DFT results

Calculations on hexagonal Ba3Fe2RhO9 [P63mc, No. 186] (temp. 300 K) with r²SCAN+U yield a third-order force as a percentage of the second-order force for classical thermal displacements of 18, a percent 4-phonon contribution to τ⁻¹ of heat-carrying phonons of 6 and a percentage contribution of tunneling to thermal conductivity of 14. With DFT (r2SCAN), we obtain for hexagonal Sr3PdIn3Sn2 [P-62m, No. 189] (remark: metallic, and in good metals electrons carry most of the heat) a B/G ratio of 1.55, a v_l of 3.67 km/s, a transverse elastic wave velocity v_t of 2.16 km/s, an average sound velocity of 2.40 km/s, a T_D of 235 K and a κ_L,min of 0.48 W m⁻¹ K⁻¹. With DFT (r2SCAN), we obtain for tetragonal Ti2Pt9Sn [P4/mmm, No. 123] an imaginary part of the dielectric constant due to interband transitions at 3 eV of 26 and an imaginary part of the dielectric constant due to interband transitions at 5 eV of 7.4. Calculations on orthorhombic ordered CdS0.25Te0.75 [Pmm2, No. 25] with DFT (r2SCAN) yield a hole conductivity effective mass (directional harmonic mean) of 0.234 m_0. Calculations on rhombohedral ordered Sb2Te2.5Se0.5 [R-3m, No. 166] with r²SCAN+rVV10 yield a magnetic moment of 0.00 μ_B/atom. With DFT (r2SCAN), we obtain for hexagonal Sc5Sb3 [P63/mcm, No. 193] a formation energy of -0.96 eV per atom. Experimentally, Sc5Sb3 (Pnma) has a formation enthalpy of -763.2 kJ/mol, or -0.9888 eV/atom (powder, 298 K, high-temperature direct synthesis calorimetry). With DFT (PBEsol), we obtain for V4MnMo3 [P4/mmm] (P4/mmm order with 50% unlike pairs) a mean atomic volume of 13.4 Å³ per atom. With MACE-MPA-0 (machine-learned potential), we obtain for Fe2CoNi [R3m] (remark: without LO-TO splitting) an ω_max(Γ) of 234 1/cm. With optB88-vdW, we obtain for Hf2VN3 [P-3m1] (remark: doubtful) a density of states N(E) averaged over approximately E_F ± 0.4 eV of 0.543 states/eV per atom. With DFT (PBEsol), we obtain for triclinic B6AsP3Sb2 [P1, No. 1] a mean atomic volume of 13.7 Å³ per atom. With WC, we obtain for cubic YPtPdIn [F-43m, No. 216] (remark: doubtful: it includes the strain energy of another functional's geometry) a formation energy of -0.90 eV per atom. With r²SCAN+rVV10, we obtain for a-Nb0.38Ti0.28W0.18Zr0.16O2.37 (remark: a learned potential made the glass) a k_min(300 K) in the Cahill-Pohl model of 0.83 W m⁻¹ K⁻¹, a high-temperature limit of the Cahill-Pohl minimum thermal conductivity of 0.90 W m⁻¹ K⁻¹, a longitudinal elastic wave speed of 4.49 km/s and a transverse sound velocity v_t of 2.51 km/s. With vdW-DF-cx, we obtain for tetragonal CaZnGeS4 [I-4, No. 82] a computed VBM–CBM gap of 1.42 eV. Calculations on HfCu4Sn [F-43m] with DFT (r2SCAN) yield an avg. Bader charge (Hf) of 1.47 e, an avg. Bader charge (Cu) of -0.34 e and an avg. Bader charge (Sn) of -0.11 e. With DFT (r2SCAN), we obtain for monoclinic Ba3In7Sn4 [C2/m, No. 12] a ⟨V_Bader⟩(Ba) of 29.4 Å3, a ⟨V_Bader⟩(In) of 29.7 Å3 and a ⟨V_Bader⟩(Sn) of 34.9 Å3. With DD-RSH-CAM, we obtain for a vacant O site in hexagonal SrHfSi3O9 [P-6c2, No. 188] (Wyckoff position 6k (0.42, 0.29, 0.25)) (remark: further charges may be stable) an E(0/2+) - E_VBM of 4.50 eV and an E_CBM - E(0/2+) of 4.44 eV. With DFT (r2SCAN), we obtain for tetragonal Fe2PtAl3 [P4/mmm, No. 123] a mass per unit volume of 8.31 g cm⁻³. Calculations on monoclinic KMoO(P2O7) [P21/c, No. 14] with r²SCAN+U shifted to the HSE06 gap yield a refractive index extrapolated to infinite wavelength of 1.73, an electronic contribution to the dielectric constant of 2.99, a refractive index at a wavelength of 589 nm of 1.76, an optical birefringence (λ → ∞) of 0.102, a birefringence at a wavelength of 589 nm of 0.113 and an Abbe number V_d of 29. With hybrid DFT (HSE06), we obtain for As incorporated on the Ge sublattice in β-GeS2 [P21/c, No. 14] (Wyck. 4e, frac. coords [0.34, 0.5, 0.7]) an E(0/+) - E_VBM of 1.82 eV, an E_CBM - E(0/+) of 1.65 eV, an E(-/0) - E_VBM of 2.28 eV and an E_CBM - E(-/0) of 1.19 eV. With PET-OMat-S (machine-learned potential), we obtain for orthorhombic WMoRuNi [Pmm2, No. 25] a lowest ω_opt(Γ) (< 0 if imaginary) of 61.07 1/cm. With DFT (r2SCAN), we obtain for the (213) facet of tetragonal Cu3NbO4 [I-42m, No. 121] (remark: perhaps lowered by a distortion) a specific surface energy of 0.40 J m-2. Calculations on tetragonal Ba2PdGa3Sn4 [P-4m2, No. 115] with DFT (r2SCAN) yield a mean atomic volume of 26.4 Å³ per atom. Calculations on hexagonal Sr5Al5Ge [P-6m2, No. 187] with DFT (r2SCAN) yield an imaginary part of the dielectric constant due to interband transitions at 0.5 eV of 22, an imaginary part of the dielectric constant due to interband transitions at 0.75 eV of 19, an imaginary part of the dielectric constant due to interband transitions at 1 eV of 23, an imaginary part of the dielectric constant due to interband transitions at 1.25 eV of 30, an imaginary part of the dielectric constant due to interband transitions at 1.5 eV of 25 and an imaginary part of the dielectric constant due to interband transitions at 2 eV of 21. With WC, we obtain for wurtz-stannite Cu2FeSiS4 (moments aligned ↑↑↓↓) a maximum local spin moment of 2.992 μ_B. In the lab, Cu2FeSiS4 (Pmn21) shows an ordered moment of 2.9 μB (for Fe, give or take 0.1, at 2 K, by neutron diffraction, on a powder). With r²SCAN with HSE06 band edges, we obtain for Sn incorporated on the In sublattice in monoclinic Bi3In5S12 [C2/m, No. 12] (most favourable growth environment for this defect, position 4i, (x, y, z) = (0.4, 0, 0.01)) an E_form at the VBM (q = +1) of -1.16 eV and an E_form at the VBM (q = -1) of 2.04 eV. With r²SCAN+U, we obtain for a random alloy of NiZnP2O7 [C2/m] a mean atomic volume of 10.8 Å³ per atom. Calculations on orthorhombic TiRuGe [Ima2, No. 46] with HSE06 + spin-orbit coupling yield a ratio of a-axis electrical conductivity to relaxation time at room temperature without doping of 120 ×10¹⁸ per Ω m s, a ratio of a-axis electrical conductivity to relaxation time at 600 K without doping of 120 ×10¹⁸ per Ω m s, a ratio of a-axis electrical conductivity to relaxation time at 900 K without doping of 130 ×10¹⁸ per Ω m s, a ratio of b-axis electrical conductivity to relaxation time at room temperature without doping of 32 ×10¹⁸ per Ω m s, a ratio of b-axis electrical conductivity to relaxation time at 600 K without doping of 32 ×10¹⁸ per Ω m s and a ratio of b-axis electrical conductivity to relaxation time at 900 K without doping of 33 ×10¹⁸ per Ω m s. Calculations on triclinic NaCuCoF5 [P-1, No. 2] with r²SCAN+U yield a formation energy relative to the convex hull of 39 meV atom⁻¹ and a mass per unit volume of 4.07 g cm⁻³. Calculations on monoclinic C6H10N2S2 [C2/c, No. 15] with r²SCAN+rVV10 yield an elastic tensor component C11 of 23.7 GPa, an elastic tensor component C12 of 11.2 GPa, an elastic tensor component C13 of 8.7 GPa, an elastic tensor component C22 of 26.9 GPa, an elastic tensor component C23 of 10.6 GPa and an elastic tensor component C33 of 20.1 GPa. Calculations on P on Si's site next to interstitial H in HfSiO4 [I41/amd] with hybrid DFT (HSE06) yield an E_bind for (P_Si-H_i)²⁺ from P_Si⁺ + H_i⁺ (positive = bound) of -0.37 eV, an E_bind for (P_Si-H_i)⁰ from P_Si⁺ + H_i⁻ (positive = bound) of 0.65 eV and an E_bind for (P_Si-H_i)²⁻ from P_Si⁻ + H_i⁻ (positive = bound) of 0.10 eV. With DFT (r2SCAN), we obtain for MnRh2Zn [Fm-3m] an abs. cross section per particle volume (small sphere in water, 400–700 nm) of 14 μm²/μm³ and an abs. cross section per particle volume (small sphere in water, 700–1350 nm) of 5.0 μm²/μm³. Calculations on monoclinic Bi2ZnO4 [C2/m, No. 12] with r²SCAN + spin-orbit coupling yield a SOC-induced valence-band spin splitting of 0.00 meV, a k-linear spin-splitting coefficient of the valence band of 0.00 eV Å, a conduction-band spin splitting of 0.00 meV and a spin-splitting coefficient α_CB of 0.00 eV Å.